Calculated properties

| crystal | symmetry | theory | r²SCAN bandgap excluding SOC [eV] | experimental value |
|---|---|---|---|---|
| SnRb₂Se₂S | P-1 | DFT-r2SCAN | 2.36 | - |
| HfCa₃Na₂O₆ | C2/m | DFT-r2SCAN | 4.57 | - |
| C₇H₁₀O₅ | P2₁ | DFT-r2SCAN | 4.64 | - |
| TlCsAs | C2/m | DFT-r2SCAN | 0.24 | - |
| Sn₂Ga₂Ca₃SiO₁₂ | I4₁/acd | DFT-r2SCAN | 3.82 | - |
| Y₂CaPo₄ | P2/m | DFT-r2SCAN | 0.70 | - |
| C₁₁H₁₄N₂O₆S | P2₁ | DFT-r2SCAN | 3.92 | - |
| AuK₂At | P2₁/m | DFT-r2SCAN | 1.48 | - |
| SrB2Se6 | Cmce | DFT-r2SCAN | 1.72 | - |
| Na₂RbSbF₆ | R3 | DFT-r2SCAN | 5.09 | - |
| TaSbO4 | Pna21 | DFT-r2SCAN | 3.45 | band gap = 3.7 eV (powder, diffuse reflectance) |
| SrRb₂I₂Cl₂ | I4/mmm | DFT-r2SCAN | 4.58 | - |
| KAuH2Cl8 | P-1 | DFT-r2SCAN | 1.87 | - |
| Zr₂LaF₁₁ | Ibam | DFT-r2SCAN | 6.72 | - |
| Cs2AlBSe4 | C2 | DFT-r2SCAN | 3.14 | - |
| Li7O2Cl3 | I4/mmm | DFT-r2SCAN | 5.79 | - |